First-principles data

With r2SCAN, we obtain for Fe6Ga3As in P-6m2 a calculated density of 7.27 g/cm3, an energy relative to competing phases of 174 meV/atom, a cohesive energy of 3.96 eV/atom and a density of states at the Fermi level of 0.52 per eV per atom. With r2SCAN, we obtain for SrHfO3 in P4/mbm a magnetization M of 0.00 μ_B/atom. With r2SCAN, we obtain for S₃ScTb in Pnma a ΔH_f of -2.31 eV/atom. With HSE06, we obtain for wurtzite aluminum nitride in P6₃mc (at a pressure of 4 GPa) a theoretical E_g of 5.74 eV. In the lab, AlN (wurtzite, P63mc) at ambient pressure shows a band gap of 6.2 eV (300 K, direct). Calculations on iridium oxide in P4₂/mnm ((001) biaxial strain, ε = +1.2%) with MACE-MPA-0 (machine-learned potential) yield a strain energy of 3.676 meV/atom and an avg. in-plane stress (+ = tension) of 4.322 GPa. Calculations on NaBiF4 in R-3m with PBE, of the electrons alone yield a RI of 1.644 and a birefringence Δn of 0.053. With r2SCAN+rVV10, we obtain for BrI₄Ta in Pmmn a magnetization M of 0.00 μ_B/atom. With r2SCAN+D3(BJ), we obtain for antifluorite sodium telluride (at a pressure of 6 GPa) a V/N of 26.0 Å³ per atom. As measured, Na2Te (Fm-3m) at ambient pressure has a volume of 32.42 Å³/atom (diffraction). With r2SCAN+rVV10, we obtain for As₂PdRuS₂ in P2₁ an energy relative to competing phases of 1 meV/atom. With PBE, we obtain for N₂ScTi in P4/nmm (superlattice with a 2 + 2 repeat) a V/N of 10.5 Å³ per atom. Calculations on BGaInP₃ in P3m1 with PBEsol (remark: without LO-TO splitting) yield a top zone-centre optical mode of 719 cm-1. With PBEsol, we obtain for Cu3Au-type Pt₃Sc (uniaxial strain ε = +4.5% along [001]) a calculated density of 16.67 g/cm3, a mean distance to the closest neighbouring atom of 2.757 Å, a shortest Pt nearest-neighbour distance of 2.757 Å, a first-shell Pt bond distance (max.) of 2.840 Å and a mean transverse normal strain of -1.365 %.